Calculated properties

Q: What does DFT-HSE06 give for Ca₃Sc₂Ti₃O₁₂ in P1?
A: The calculated band gap Eg is 4.31 eV.

Q: What does DFT-HSE06 give for Cd7Se6Br2 in P-4m2?
A: The calculated band gap Eg is 1.79 eV.

Q: What does PW91 give for Al3N2P in P3m1?
A: The calculated band gap Eg is 0.00 eV.

Task: estimate the DFT-HSE06 result for TlSbO₂ in I4̄.
Answer: calculated band gap Eg 1.98 eV

Q: What does HSE06@PBE give for CSi₃ in R3?
A: The calculated band gap Eg is 0.88 eV.

Q: What does DD-r2SCANH with spin-orbit coupling give for defect chalcopyrite HgGa₂S₄ in I4̄?
A: The calculated band gap Eg is 3.01 eV.
Experiment gives HgGa2S4 (I-4) a band gap of 2.84 eV.

Task: estimate the DFT-HSE06 result for NaMnF4 in C2/m.
Answer: calculated band gap Eg 4.37 eV

Q: What does DFT-r2SCAN give for Ti₃Fe₄Ru₂Si₃ in I4/mmm?
A: The calculated band gap Eg is 0.38 eV.

Q: What does DFT-HSE06 give for TeS₂ in C2?
A: The calculated band gap Eg is 2.09 eV.

Task: estimate the HSE06@PBE result for an InGaAlAs₃(112̄0) slab in P3m1 (6.1 Å film).
Answer: calculated band gap Eg 0.87 eV

Q: What does optB86b-vdW give for Pb₅S₄Te in R3̄m?
A: The calculated band gap Eg is 0.54 eV.

Q: What does DFT-HSE06 give for Ba₃In₂O₆ in I4/mmm?
A: The calculated band gap Eg is 2.10 eV.
As measured, Ba3In2O6 (I4/mmm) has a band gap of 2.8 eV (tetragonal, powder).

Task: estimate the DFT-HSE06 result for InI in Fm3̄m.
Answer: calculated band gap Eg 1.73 eV

Task: estimate the DFT-PBEsol result for rock-salt ScP in Fm-3m.
Answer: calculated band gap Eg 0.00 eV
Measurements on ScP (Fm-3m) find a band gap of 1.1 eV.

Q: What does DFT-HSE06 give for zincblende AlP in F4̄3m (+0.5% biaxial strain in the (001) plane)?
A: The calculated band gap Eg is 2.31 eV.
When unstrained AlP (F-43m) is measured, the band gap is 2.45 eV (300 K, indirect).

Q: What does DFT-HSE06 give for an In₂BrI(0 1 0) slab in Amm2 (11.6 Å film)?
A: The calculated band gap Eg is 1.73 eV.